First-principles data

DFT-r2SCAN gives F9 Sr1 Tl3 Zn2 (P-3m1) a hull distance of 32 meV atom⁻¹, an E_coh per atom of 3.89 eV per atom, a D_calc of 6.91 g/cm³ and a formation energy with SOC of -2.596 eV per atom.

In the lab, Ba2B10O17 (P-1) shows a volume of 10.64 Å³/atom (296 K, diffraction). DFT-r2SCAN predicts that Ba2B10O17 (P-1) has an atomic volume of 10.8 A^3/atom.

r2SCAN+U gives MgFeCrO4 (P4122) a conduction-band effective mass of 13.00 m_e.

DFT-HSE06 predicts that Pt2 Sm1 Zn2 (P4/mmm) ((110)-plane biaxial strain: +1.6%, cell clamped out of plane) has a N(E) within ~0.2 eV of EF of 0.712 states/eV per atom and an electron spin polarization in an energy window around EF of 56.70 %.

PBE0 gives Lu1 N1 O1 V1 (P4/mmm) a highest spin moment of any atom of 2.511 μ_B.

DFT-r2SCAN predicts that Au1 Mo4 Ta5 (P4/mmm) has a mean Bader charge on tantalum atoms of 0.71 e, a mean Bader charge on molybdenum atoms of -0.56 e and a mean Bader charge on gold atoms of -1.33 e.

DFT-r2SCAN predicts that Sc4Pt3Ag (R-3m) has an interband contribution to ε2 at 0.5 eV of 94, an interband contribution to ε2 at 0.75 eV of 40, an interband contribution to ε2 at 1 eV of 19, an interband contribution to ε2 at 1.25 eV of 10, an interband contribution to ε2 at 1.5 eV of 8.1 and an interband contribution to ε2 at 2 eV of 6.4.

DFT-PBEsol gives Ag1 Al2 Ta1 (P4/mmm) a lowest optical phonon frequency at Γ (imaginary shown as negative) of 67.24 cm^-1.